crystal, space group, case, observed, theory, remark, result
Hf5FeRu4, P4/mmm, -, -, r²SCAN, -, stiffness coefficient c11 392 GPa; stiffness coefficient c12 102 GPa; stiffness coefficient c13 103 GPa; stiffness coefficient c33 388 GPa; stiffness coefficient c44 82.2 GPa; stiffness coefficient c66 84.3 GPa
"YSi/Si(100) metal-semiconductor junction, with segregated Sb", -, -, -, r2SCAN with HSE06 band edges, this method failed its lab check, Schottky barrier to the conduction band 0.36 eV; Schottky barrier to the valence band 0.76 eV
Pd2Se3S, C2/m, -, -, r2SCAN+rVV10, -, elastic shear modulus 28.1 GPa; Young's modulus E 72.9 GPa; Poisson's ratio 0.30; crystallographic density Dx 6.92 g/cm^3; hydrostatic bulk modulus 49.4 GPa; universal anisotropy index (5G_V/GR + KV/KR − 6) 2.8
SmIrGe2, Immm, -, -, r²SCAN, -, elastic shear modulus 63.7 GPa; Young's modulus E 164 GPa; Poisson's ratio 0.29; crystallographic density Dx 10.4 g/cm^3; hydrostatic bulk modulus 130 GPa; universal anisotropy index (5G_V/GR + KV/KR − 6) 0.35
CsCrP2O7, P21/c, "(110) surface, ending in O over CsO and Cs", -, r2SCAN+U, -, energy of occupied surface states above the valence band maximum 0.25 eV; lowest empty surface level below the bottom of the conduction band 0.73 eV; scalar surface stress ½ Tr f (positive if tensile) 1.0 N/m
GdNiAl, P-62m, -, -, PBEsol, -, electrical resistivity at 300 K 49 micro-ohm cm
CsMnH3, P6_3/mmc, -, -, r²SCAN, -, size of the Mn NMR quadrupolar coupling CQ 29.4 MHz; frequency of the uppermost Mn NQR line 8.81 MHz; electric field gradient Vzz at H -0.28 ×10²¹ V/m²; η of the EFG at H 0.18; size of the H NMR quadrupolar coupling CQ 0.019 MHz; frequency of the uppermost H NQR line 0.015 MHz
Sc4Ni2PdZn, R-3m, -, -, r²SCAN, -, Sc 3d projected DOS at the Fermi level (states/eV per Sc atom) 0.69; Ni 3d projected DOS at the Fermi level (states/eV per Ni atom) 0.60; Pd 4d projected DOS at the Fermi level (states/eV per Pd atom) 0.24; Zn 3d projected DOS at the Fermi level (states/eV per Zn atom) 0.013
La2AuGa10, I4/mmm, -, -, r²SCAN, -, "ε″ (interband, 3 eV) 19; ε″ (interband, 5 eV) 6.0"
CuHgSeBr, Pmma, "Se_Br, Wyckoff position 2e at (0.25, 0, 0.49), chemical potentials fixed by the host's decomposition products", -, r2SCAN+rVV10 with HSE06 band edges, further charges may be stable, formation energy at the VBM for charge state 0 1.09 eV; formation energy at the VBM for charge state -1 1.58 eV
Cd3ZnTe4, P-43m, -, -, HSEsol, -, computed Eg^dir 1.64 eV; crystallographic density Dx 5.85 g/cm^3; decomposition energy ΔEd (compound minus competing phases) 7 meV/atom
TaIr3, I4/mmm, -, -, MACE-MPA-0 (machine-learned potential), -, frequency of the lowest Γ-point optical mode (negative values denote imaginary frequencies) 94.18 1/cm
PbSe, I4/mmm, -, "PbSe (Fm-3m): volume = 28.67 Å³/atom (298 K, diffraction)", rev-vdW-DF2, -, volume 29 Å3/atom
SrCaCr(PO4)2, P-1, -, -, r2SCAN+U and HSE06, -, static dielectric constant κ 8
Pb4ZnS5, I4, -, -, PET-OMAD-S (machine-learned potential), without LO-TO splitting, ω_max(Γ) 235 1/cm
Ra3Am2O7, I4/mmm, -, -, r²SCAN, -, N(EF) including spin-orbit coupling 0.16 per eV per atom
Bi2OS2, Ibam, -, -, r²SCAN, -, mean electronic dielectric constant ε∞ 10.77; zero-frequency electronic refractive index (directional average) 3.282
La2Ga3, Cmcm, -, -, r²SCAN, -, La 5d PDOS per atom integrated over occupied states 2.0; occupied La 5d band centre relative to EF -1.49 eV; La 4f PDOS per atom integrated over occupied states 0.1; occupied La 4f band centre relative to EF -1.15 eV; Ga 4s PDOS per atom integrated over occupied states 1.0; occupied Ga 4s band centre relative to EF -6.26 eV
Mg2InVN4, Pmn2_1, -, -, r²SCAN, -, B0 143 GPa
Cs2K3CuSb2, R-3m, -, -, r2SCAN+rVV10, -, in-plane electron effective mass m*ab 0.29 m_e; me* along c 0.20 m_e
A15 V3Ir, Pm-3n, +2.25% shear deformation between [001] and [110], -, PET-OMat-S (machine-learned potential), -, frequency of the lowest Γ-point optical mode (negative values denote imaginary frequencies) 129.6 1/cm
Hf3Nb3TiC7, Cm, "neutral C vacancy (site 3 of 7), 42-atom cell", -, r2SCAN+SOC, -, electronic density of states near the Fermi level (within about 0.4 eV) 0.209 states/eV per atom
K2Eu2BiSb, P4mm, -, -, r2SCAN+rVV10, -, electron effective mass 0.86 m_e
Cu3Sc2AlO6, C2/m, -, -, PBEsol, -, B0 157 GPa
Hf3ZnO, Cmcm, -, -, r²SCAN, -, B0 161 GPa
"amorphous germanium-silicon-selenium-sulfur (41 at.% Ge, 25 at.% Si, 29 at.% Se and 5 at.% S)", -, -, -, r2SCAN+rVV10, a learned potential made the glass, high-frequency dielectric constant 12.3; static dielectric constant 17.8
Mg3Bi2O, Cmcm, -, -, r2SCAN+rVV10, -, magnetic moment 0.0 μB/atom
Na5PuO6, C2/m, -, -, r²SCAN, -, magnetic moment 0.1 μB/atom
IrNiSi2, Pmc2_1, -, -, MACE-MPA-0 (machine-learned potential), -, frequency of the lowest Γ-point optical mode (negative values denote imaginary frequencies) 89.15 1/cm
BaTcO3, P6_3mc, -, -, r²SCAN, -, volume 14 Å3/atom
AlB2-type BaGa2, P6/mmm, -, -, PBEsol, -, volume 28 Å3/atom
Al, P6/mmm, -, -, EAM (force field), -, frequency of the lowest Γ-point optical mode (negative values denote imaginary frequencies) 33.31 1/cm